Computed values

Formula	Symmetry	Functional	Result	lab value
RuW3Ta6	P21/m	r²SCAN	shear modulus 88.0 GPa; Young's modulus 236 GPa; Poisson ratio 0.34; density 17.2 g/cm³; hydrostatic bulk modulus 251 GPa; universal anisotropy index 0.13	-
Nb9Co2S6	P-62m	r²SCAN	shear modulus 57.8 GPa; Young's modulus 150 GPa; Poisson ratio 0.30; density 6.14 g/cm³; hydrostatic bulk modulus 122 GPa; universal anisotropy index 0.15	-
TaAsO4	P-1	r²SCAN	shear modulus 44.9 GPa; Young's modulus 107 GPa; Poisson ratio 0.19; density 6.51 g/cm³; hydrostatic bulk modulus 55.9 GPa; universal anisotropy index 0.60	-
OsHo3	Pnma	r²SCAN	shear modulus 32.8 GPa; Young's modulus 85.2 GPa; Poisson ratio 0.30; density 11 g/cm³; hydrostatic bulk modulus 70.9 GPa; universal anisotropy index 0.26	-
MgBi2Te4	R-3m	r2SCAN+rVV10	shear modulus 19 GPa; Young's modulus 47 GPa	-
Ca2Ag3Au2	C2/m	r²SCAN	shear modulus 20.8 GPa; Young's modulus 56.4 GPa; Poisson ratio 0.36; density 8.69 g/cm³; hydrostatic bulk modulus 65.9 GPa; universal anisotropy index 2.0	-
Ca2PdF6	Cmce	r²SCAN	shear modulus 37.8 GPa; Young's modulus 98.9 GPa; Poisson ratio 0.31; density 4.12 g/cm³; hydrostatic bulk modulus 84.7 GPa; universal anisotropy index 0.11	-
AlZn2LaGe	P4/nmm	r²SCAN	shear modulus 52.2 GPa; Young's modulus 129 GPa; Poisson ratio 0.24; density 6.26 g/cm³; hydrostatic bulk modulus 81.9 GPa; universal anisotropy index 0.14	-
rock-salt CsBr	Fm-3m	r2SCAN+rVV10	shear modulus 5.6 GPa; Young's modulus 14.7 GPa; Poisson ratio 0.32; density 3.75 g/cm³; hydrostatic bulk modulus 13.9 GPa; universal anisotropy index 6.5	CsBr (CsCl structure, Pm-3m): shear modulus = 8.85 GPa (polycrystal, 298 K, Voigt-Reuss-Hill average of single-crystal constants, from single-crystal elastic constants), Poisson's ratio = 0.266 (polycrystal, 298 K, Voigt-Reuss-Hill average of single-crystal constants, from single-crystal elastic constants), bulk modulus = 15.9 GPa (298 K, adiabatic); CsBr (Pm-3m): density = 4.43 g/cm³ (initial density of shock specimen); CsBr (cubic, Pm-3m): Young's modulus = 23 GPa (293 K, polycrystal average from single-crystal data)
NiV4GeC2	P-6m2	r²SCAN	shear modulus 102 GPa; Young's modulus 263 GPa; Poisson ratio 0.29; density 6.62 g/cm³; hydrostatic bulk modulus 214 GPa; universal anisotropy index 0.06	-
NiGa5	I4/mcm	r²SCAN	shear modulus 52.6 GPa; Young's modulus 132 GPa; Poisson ratio 0.26; density 7.15 g/cm³; hydrostatic bulk modulus 89.4 GPa; universal anisotropy index 0.18	-
CrB2	R-3m	r²SCAN	shear modulus 251 GPa; Young's modulus 582 GPa	CrB2 (P6/mmm): shear modulus = 175 GPa (single crystal, 300 K, rectangular parallelepiped resonance), Young's modulus = 540 GPa
CuKO	Cmcm	r²SCAN	shear modulus 11 GPa; Young's modulus 28 GPa	-
TiMg4N4	P-1	r2SCAN+rVV10	shear modulus 76 GPa; Young's modulus 191 GPa	-
Sn6NiTm2	Cmmm	r²SCAN	shear modulus 43.7 GPa; Young's modulus 109 GPa; Poisson ratio 0.25; density 8.68 g/cm³; hydrostatic bulk modulus 70.4 GPa; universal anisotropy index 0.21	-
TlLiF4	I41/a	r²SCAN	shear modulus 24.6 GPa; Young's modulus 67.5 GPa; Poisson ratio 0.37; density 6.76 g/cm³; hydrostatic bulk modulus 86.3 GPa; universal anisotropy index 1.4	-
Ru5TaTi2B2	P4/mbm	r²SCAN	shear modulus 142 GPa; Young's modulus 363 GPa; Poisson ratio 0.28; density 10.3 g/cm³; hydrostatic bulk modulus 273 GPa; universal anisotropy index 0.07	-
AgSrGe	P-6m2	r²SCAN	shear modulus 25.7 GPa; Young's modulus 65.1 GPa; Poisson ratio 0.27; density 5.97 g/cm³; hydrostatic bulk modulus 38.6 GPa; universal anisotropy index 2.6	-
Y8As4P3S	R-3m	r²SCAN	shear modulus 62.0 GPa; Young's modulus 150 GPa; Poisson ratio 0.21; density 5.00 g/cm³; hydrostatic bulk modulus 87.2 GPa; universal anisotropy index 0.39	-
SrLaAg2Ge2	P-3m1	r²SCAN	shear modulus 28.6 GPa; Young's modulus 74.2 GPa; Poisson ratio 0.30; density 6.51 g/cm³; hydrostatic bulk modulus 56.8 GPa; universal anisotropy index 0.57	-
Mn3Si	Pmmn	r²SCAN	shear modulus 74.8 GPa; Young's modulus 184 GPa; Poisson ratio 0.23; density 6.43 g/cm³; hydrostatic bulk modulus 112 GPa; universal anisotropy index 0.69	Mn3Si (cubic, Fm-3m): density = 6.6 g/cm³ (theoretical density)
Mn6AlGe	C2/m	r²SCAN	shear modulus 58 GPa; Young's modulus 139 GPa	-
ZrNb2B4	Immm	r²SCAN	shear modulus 218 GPa; Young's modulus 512 GPa; Poisson ratio 0.17; density 6.96 g/cm³; hydrostatic bulk modulus 262 GPa; universal anisotropy index 0.11	-
C4H8Li2O8	P-1	r2SCAN+rVV10	shear modulus 14.1 GPa; Young's modulus 37.3 GPa; Poisson ratio 0.32; density 1.78 g/cm³; hydrostatic bulk modulus 31.4 GPa; universal anisotropy index 2.1	-